Simulation summary

Task: estimate the HSE06@PBE result for PbCaLi2O4 in I-42m (in the unit cell of Li2CaGeO4).
Answer: calculated energy band gap 3.22 eV

Q: What does WC give for cubic perovskite MgKF3?
A: The atomic volume is 12.8 Å^3/atom.
In experiments on it, the volume is 12.67 Å³/atom (diffraction).

Task: estimate the r2SCAN+rVV10 result for Ba2KSbO in Cmcm.
Answer: magnetization M 0.00 μB/atom

Task: estimate the HSE06 hybrid DFT result for MoTlLiO4 in R3.
Answer: calculated smallest direct gap 5.10 eV

Task: estimate the r2SCAN meta-GGA result for BeRh2Sc in Fm-3m.
Answer: magnetization M 0.00 μB/atom

Task: estimate the PET-OMAD-S+D3(BJ) (machine-learned potential) result for a sheet of beta-GaS in P63/mmc (2 layers).
Answer: cleaving energy 0.45 J m⁻²

Q: What does isotropic Eliashberg theory in r2SCAN give for CdLi4B4 in P-3m1?
A: The r2SCAN superconducting transition temperature from isotropic Eliashberg theory is 2.5 K.

Q: What does DFT (PBEsol) give for rock-salt AgBr in Fm-3m (at 2 GPa) (remark: without LO-TO splitting)?
A: The highest phonon wavenumber at q = 0 (without LO–TO splitting) is 100 cm-1.
In the lab, AgBr (Fm-3m) at ambient pressure shows a highest zone-centre phonon of 79 cm⁻¹ (290 K, far-infrared reflection).

Task: estimate the SevenNet-0 (machine-learned potential) result for the (010) surface of VTiO4 in Cmmm (13.0 Å film).
Answer: surface energy per unit area 0.36 J m⁻²

Q: What does PBE force theorem give for FeNaO2 in Pna21 (transition: Néel)?
A: The θCW (magnetic force theorem) is -1913 K, the energy width of the spin-wave dispersion within the force-theorem approach is 315 meV and the magnon velocity from the magnetic force theorem is 95.2 km/s.

Task: estimate the PET-OMat-S (machine-learned potential) result for Ga3RhLa in I4mm.
Answer: G_VRH 23.29 GPa, Young's modulus E in the Hill approximation 63.53 GPa, elastic modulus C11 110.3 GPa, elastic modulus C12 45.37 GPa, elastic modulus C13 69.23 GPa and elastic modulus C33 123.3 GPa

Task: estimate the DFT (PBEsol) result for ZnSiN2 in R-3m (ε_biax = -0.8% in the (0001) plane).
Answer: conduction-band effective mass 0.43 mₑ

Q: What does r2SCAN meta-GGA give for CrAgSe2 in P63mc?
A: The volumetric mass density is 6.23 g/cm³, the decomposition energy ΔEd (compound minus competing phases) is -9 meV atom⁻¹ and the atomization energy per atom is 3.43 eV atom⁻¹.

Q: What does r2SCAN meta-GGA give for ordered Cd0.5Zn0.5S in P-4m2?
A: The atomic volume is 22.3 Å^3/atom.

Q: What does r2SCAN+rVV10 give for ThCl2F2 in Cmcm?
A: The magnetization M is 0.00 μB/atom.

Q: What does r2SCAN+D4 give for SCl2F5B in Cm?
A: The volumetric mass density is 2.28 g/cm³.